Simulation summary

compound & space group & case & theory & result & experiment \\
\hline
ordered GaSe0.5S0.5 & - & ultrathin sheet, bilayer, parallel stacking, S over Se & PBE+D3(BJ) & calculated direct band gap 1.906 eV & - \\
CuAlS2 (copper aluminum sulfide) & R3m & - & RPBE & calculated band gap 0.00 eV & CuAlS2 (chalcopyrite, I-42d): band gap = 3.5 eV (298 K) \\
ordered W0.5Mo0.5Si2 & Cmmm & - & PW91 & calculated band gap 0.00 eV & - \\
SrO & P3m1 & - & r2SCAN meta-GGA & crystallographic density Dx 4.50 g/cc; crystal binding energy relative to isolated atoms 5.13 eV atom⁻¹ & SrO (Fm-3m): cohesive energy = 240 kcal/mol; SrO (rock-salt, Fm-3m): density = 5.1 g/cm³ \\
LiZnSb (lithium zinc antimonide) & F-43m & (1 1 0) face & r²SCAN+rVV10 & surface energy σ 0.54 J m-2 & - \\
H on diamond (111) at −1.5% strain & - & - & our DFT code (r²SCAN) & ionization energy I 3.22 eV; electron affinity -1.18 eV & - \\
wurtzite InN & P63mc & under 6 GPa & DFT (PBEsol) & volumetric change -3.963 % & - \\
GaSb containing 10^18.15 Zn atoms/cm³, grown at 700 °C and anion richness 0.45 (0 = anion-poor, 1 = anion-rich) & - & - & VASP (PBEsol) & log10 of the p-type carrier density in 1/cm³ 19.58; acceptor ionization energy 0.0105 eV; log₁₀ of the charge carried by compensating defects in e per cm³ 15.07; supersaturation expressed as a chemical potential difference -0.897 eV & - \\
NpGe2 (neptunium germanide) & C2/c & - & r2SCAN meta-GGA & highest magnetic moment on any atom 3.76 μ_B; saturation magnetisation μ_0M_s 0.00 T; absolute value of the spin polarization at EF 0.0 %; FM stabilisation energy against the most favourable competing order -18 meV per magnetic atom & - \\
Ag-Al compound AgAl & P-3m1 & - & DFT (PBE) & average volume per atom 17.1 Å³ per atom & AgAl (R-3m): volume = 17.18 Å³/atom (diffraction) \\
CaLa2S4 (calcium lanthanum sulfide) & I-42d & - & r2SCAN meta-GGA & average volume per atom 23.6 Å³ per atom & - \\
As2Te2Ti3 & R-3m & - & r²SCAN+rVV10 & calculated band gap 0.00 eV & - \\